Simulation summary

When Pr₂Mn₃Cu₉As₇ [P6̄] is calculated with r2SCAN, the energy above the convex hull is 31 meV/atom, the electronic DOS g(EF) is 0.08 per eV per atom, the bare linear specific-heat coefficient γb is 4.2 mJ/(mol K²), the ρ is 7.57 g cm⁻³ and the total moment (4f moments not included) is 4.84 μB per formula unit.
When SrAg₂GaAl [Imm2] is calculated with r2SCAN, the energy above the convex hull is 55 meV/atom, the E_coh per atom is 3.09 eV per atom, the electronic DOS g(EF) is 0.34 per eV per atom, the bare linear specific-heat coefficient γb is 3.95 mJ/(mol K²) and the ρ is 6.00 g cm⁻³.
We ran r2SCAN on Sc2MgFe [P4/mmm] and found that its energy above the convex hull is 48 meV/atom, its E_coh per atom is 3.64 eV per atom, its electronic DOS g(EF) is 0.77 per eV per atom, its bare linear specific-heat coefficient γb is 7.20 mJ/(mol K²) and its ρ is 3.51 g cm⁻³.
We ran r2SCAN on Ba₄Pt [Pm3̄m] and found that its energy above the convex hull is 44 meV/atom, its E_coh per atom is 3.18 eV per atom, its electronic DOS g(EF) is 0.85 per eV per atom, its bare linear specific-heat coefficient γb is 10.00 mJ/(mol K²), its ρ is 4.77 g cm⁻³ and its spin-orbit-corrected formation energy per atom is -0.390 eV per atom.
We ran r2SCAN on Fe₄CoGa₂ [R3̄m] and found that its energy above the convex hull is 64 meV/atom, its E_coh per atom is 4.25 eV per atom, its electronic DOS g(EF) is 0.61 per eV per atom, its bare linear specific-heat coefficient γb is 10.01 mJ/(mol K²) and its ρ is 8.26 g cm⁻³.
When La2MgIr4Ge3 [P-4m2] is calculated with r2SCAN, the energy above the convex hull is 0.0 meV/atom, the E_coh per atom is 5.79 eV per atom, the electronic DOS g(EF) is 0.64 per eV per atom, the bare linear specific-heat coefficient γb is 15.1 mJ/(mol K²), the ρ is 11.31 g cm⁻³ and the spin-orbit-corrected formation energy per atom is -0.807 eV per atom.
When MgTiRh2 [P4/mmm] is calculated with r2SCAN, the energy above the convex hull is 0.0 meV/atom, the E_coh per atom is 5.16 eV per atom, the electronic DOS g(EF) is 0.21 per eV per atom, the bare linear specific-heat coefficient γb is 2.00 mJ/(mol K²) and the ρ is 7.84 g cm⁻³.
We ran r2SCAN on LaAg2Al5 [Immm] and found that its energy above the convex hull is 35 meV/atom, its E_coh per atom is 3.73 eV per atom, its electronic DOS g(EF) is 0.33 per eV per atom, its bare linear specific-heat coefficient γb is 6.16 mJ/(mol K²) and its ρ is 5.20 g cm⁻³.
When YAcCu₂Ge₂ [P3̄m1] is calculated with r2SCAN, the energy above the convex hull is 0.0 meV/atom, the E_coh per atom is 4.59 eV per atom, the electronic DOS g(EF) is 0.24 per eV per atom, the bare linear specific-heat coefficient γb is 3.42 mJ/(mol K²), the ρ is 7.62 g cm⁻³ and the spin-orbit-corrected formation energy per atom is -0.724 eV per atom.
We ran r2SCAN on V₄WMo₅ [P4/mmm] and found that its energy above the convex hull is 12 meV/atom, its E_coh per atom is 5.60 eV per atom, its electronic DOS g(EF) is 0.55 per eV per atom, its bare linear specific-heat coefficient γb is 12.9 mJ/(mol K²), its ρ is 9.86 g cm⁻³ and its spin-orbit-corrected formation energy per atom is -0.115 eV per atom.
When ScHf₃Ir₂ [Pmc2₁] is calculated with r2SCAN, the energy above the convex hull is 0.0 meV/atom, the E_coh per atom is 7.07 eV per atom, the electronic DOS g(EF) is 0.77 per eV per atom, the bare linear specific-heat coefficient γb is 10.92 mJ/(mol K²), the ρ is 13.38 g cm⁻³ and the spin-orbit-corrected formation energy per atom is -0.853 eV per atom.
We ran r2SCAN+rVV10 on 3R-niobium diselenide (NbSe2) [R3m] and found that its energy above the convex hull is 0.0 meV/atom, its E_coh per atom is 5.07 eV per atom, its electronic DOS g(EF) is 0.36 per eV per atom, its bare linear specific-heat coefficient γb is 2.58 mJ/(mol K²) and its ρ is 6.17 g cm⁻³. When NbSe2 (P63/mmc) is measured, the Sommerfeld coefficient is 19.08 mJ/(mol K²) (from 0.6 to 10 K, by relaxation calorimetry, on a single crystal). When NbSe2 (hexagonal, P63/mmc) is measured, the density is 6.3 g/cm³ (298 K).
When Nb2Ni9Ag [P4/mmm] is calculated with r2SCAN, the energy above the convex hull is 78 meV/atom, the E_coh per atom is 4.91 eV per atom, the electronic DOS g(EF) is 0.26 per eV per atom, the bare linear specific-heat coefficient γb is 7.4 mJ/(mol K²) and the ρ is 9.43 g cm⁻³.
We ran r2SCAN on LaPdPO [P4/nmm] and found that its energy above the convex hull is 15 meV/atom, its E_coh per atom is 5.66 eV per atom, its electronic DOS g(EF) is 0.34 per eV per atom, its bare linear specific-heat coefficient γb is 3.20 mJ/(mol K²) and its ρ is 6.76 g cm⁻³.
When Sr8RhPt2 [C2/m] is calculated with r2SCAN, the energy above the convex hull is 19 meV/atom, the E_coh per atom is 3.29 eV per atom, the electronic DOS g(EF) is 0.45 per eV per atom, the bare linear specific-heat coefficient γb is 11.6 mJ/(mol K²), the ρ is 4.62 g cm⁻³ and the spin-orbit-corrected formation energy per atom is -0.427 eV per atom.
We ran r2SCAN on Pt₂Ag₅Au₄ [P2/m] and found that its energy above the convex hull is 74 meV/atom, its E_coh per atom is 3.58 eV per atom, its electronic DOS g(EF) is 0.31 per eV per atom, its bare linear specific-heat coefficient γb is 8.0 mJ/(mol K²), its ρ is 14.89 g cm⁻³ and its spin-orbit-corrected formation energy per atom is 0.002 eV per atom.
When Pd₂AgSe [Cmcm] is calculated with r2SCAN, the energy above the convex hull is 106 meV/atom, the E_coh per atom is 3.53 eV per atom, the electronic DOS g(EF) is 0.55 per eV per atom, the bare linear specific-heat coefficient γb is 5.20 mJ/(mol K²) and the ρ is 9.63 g cm⁻³.
When Cu5ZnAl [Cmcm] is calculated with r2SCAN, the energy above the convex hull is 96 meV/atom, the E_coh per atom is 3.56 eV per atom, the electronic DOS g(EF) is 0.28 per eV per atom, the bare linear specific-heat coefficient γb is 4.62 mJ/(mol K²) and the ρ is 7.61 g cm⁻³.
When Ca₅Si₃F [I4/mcm] is calculated with r2SCAN, the energy above the convex hull is 6 meV/atom, the E_coh per atom is 3.99 eV per atom, the electronic DOS g(EF) is 0.34 per eV per atom, the bare linear specific-heat coefficient γb is 7.29 mJ/(mol K²) and the ρ is 2.36 g cm⁻³.
When VMn3Ir12 [P4/mmm] is calculated with r2SCAN, the energy above the convex hull is 17 meV/atom, the E_coh per atom is 6.55 eV per atom, the electronic DOS g(EF) is 0.83 per eV per atom, the bare linear specific-heat coefficient γb is 31.4 mJ/(mol K²), the ρ is 18.82 g cm⁻³ and the spin-orbit-corrected formation energy per atom is -0.316 eV per atom.
When lanthanum platinum borocarbide (LaPt2B2C) [I4/mmm] is calculated with r2SCAN, the energy above the convex hull is 20 meV/atom, the E_coh per atom is 6.60 eV per atom, the electronic DOS g(EF) is 0.34 per eV per atom, the bare linear specific-heat coefficient γb is 4.74 mJ/(mol K²), the ρ is 11.53 g cm⁻³ and the spin-orbit-corrected formation energy per atom is -0.710 eV per atom.
When Y3SnB [Pm-3m] is calculated with r2SCAN, the energy above the convex hull is 53 meV/atom, the E_coh per atom is 4.96 eV per atom, the electronic DOS g(EF) is 0.26 per eV per atom, the bare linear specific-heat coefficient γb is 3.05 mJ/(mol K²), the ρ is 5.20 g cm⁻³ and the spin-orbit-corrected formation energy per atom is -0.599 eV per atom.
When Sc6CoAg2 [Amm2] is calculated with r2SCAN, the energy above the convex hull is 63 meV/atom, the E_coh per atom is 3.99 eV per atom, the electronic DOS g(EF) is 0.96 per eV per atom, the bare linear specific-heat coefficient γb is 20.34 mJ/(mol K²) and the ρ is 4.80 g cm⁻³.
We ran r2SCAN on Zr₈O₃N₂ [C2/m] and found that its energy above the convex hull is 56 meV/atom, its E_coh per atom is 6.83 eV per atom, its electronic DOS g(EF) is 0.30 per eV per atom, its bare linear specific-heat coefficient γb is 9.2 mJ/(mol K²) and its ρ is 6.93 g cm⁻³.
When LaPd₂SnBi [P4/nmm] is calculated with r2SCAN, the energy above the convex hull is 61 meV/atom, the E_coh per atom is 4.34 eV per atom, the electronic DOS g(EF) is 0.39 per eV per atom, the bare linear specific-heat coefficient γb is 4.60 mJ/(mol K²), the ρ is 9.56 g cm⁻³ and the spin-orbit-corrected formation energy per atom is -0.774 eV per atom.
When Hf₂TiN₂ [Pnma] is calculated with r2SCAN, the energy above the convex hull is 27 meV/atom, the E_coh per atom is 7.01 eV per atom, the electronic DOS g(EF) is 0.35 per eV per atom, the bare linear specific-heat coefficient γb is 4.10 mJ/(mol K²), the ρ is 11.06 g cm⁻³ and the spin-orbit-corrected formation energy per atom is -1.613 eV per atom.
We ran r2SCAN on CaIrIn₂Ga₂ [Pmma] and found that its energy above the convex hull is 3 meV/atom, its E_coh per atom is 3.83 eV per atom, its electronic DOS g(EF) is 0.20 per eV per atom, its bare linear specific-heat coefficient γb is 2.82 mJ/(mol K²), its ρ is 8.07 g cm⁻³ and its spin-orbit-corrected formation energy per atom is -0.543 eV per atom.
We ran r2SCAN on YRhPt₂ [P4/mmm] and found that its energy above the convex hull is 29 meV/atom, its E_coh per atom is 6.12 eV per atom, its electronic DOS g(EF) is 0.94 per eV per atom, its bare linear specific-heat coefficient γb is 8.88 mJ/(mol K²), its ρ is 14.36 g cm⁻³ and its spin-orbit-corrected formation energy per atom is -0.860 eV per atom.
We ran r2SCAN on Zr3Mn2Al6 [Pmmn] and found that its energy above the convex hull is 58 meV/atom, its E_coh per atom is 4.56 eV per atom, its electronic DOS g(EF) is 0.58 per eV per atom, its bare linear specific-heat coefficient γb is 15.1 mJ/(mol K²) and its ρ is 4.75 g cm⁻³.
We ran r2SCAN on Sr₃Pt₄Ge₄ [Immm] and found that its energy above the convex hull is 36 meV/atom, its E_coh per atom is 4.86 eV per atom, its electronic DOS g(EF) is 0.39 per eV per atom, its bare linear specific-heat coefficient γb is 10.2 mJ/(mol K²), its ρ is 9.21 g cm⁻³ and its spin-orbit-corrected formation energy per atom is -0.873 eV per atom.
When HfZr₂NbZn₈ [R3m] is calculated with r2SCAN, the energy above the convex hull is 13 meV/atom, the E_coh per atom is 3.30 eV per atom, the electronic DOS g(EF) is 0.41 per eV per atom, the bare linear specific-heat coefficient γb is 11.6 mJ/(mol K²), the ρ is 8.46 g cm⁻³ and the spin-orbit-corrected formation energy per atom is -0.304 eV per atom.
When SrCaZn₁₀ [Pmmm] is calculated with r2SCAN, the energy above the convex hull is 12 meV/atom, the E_coh per atom is 1.80 eV per atom, the electronic DOS g(EF) is 0.32 per eV per atom, the bare linear specific-heat coefficient γb is 9.0 mJ/(mol K²) and the ρ is 6.14 g cm⁻³.